DFT results

BaS (space group Pm-3m) was studied in DFT (PBEsol), where its cell volume per atom equals 27.0 Å3/atom. When BaS (Fm-3m) is measured, the volume is 32.58 Å³/atom (diffraction). Within r2SCAN meta-GGA, tetragonal MoPd2Zn (space group No. 123) is found to have an elastic modulus c11 of 358 GPa, an elastic modulus c12 of 84.6 GPa, an elastic modulus c13 of 152 GPa, an elastic modulus c33 of 279 GPa, an elastic modulus c44 of 117 GPa and an elastic modulus c66 of 59.1 GPa. Within r²SCAN+rVV10, monoclinic ordered GeTe0.5S0.5 (space group No. 6) is found to have a ρ_calc of 5.02 g/cc, an E_compound − E_competing phases of 95 meV per atom and a cohesive energy (E_coh) of 3.52 eV/atom. a cubic TiFe4Sn(110) slab (space group No. 216) (terminated by a half-occupied layer of Fe over TiFe2Sn) was studied in r2SCAN meta-GGA, where its surface energy σ equals 1.95 J m⁻².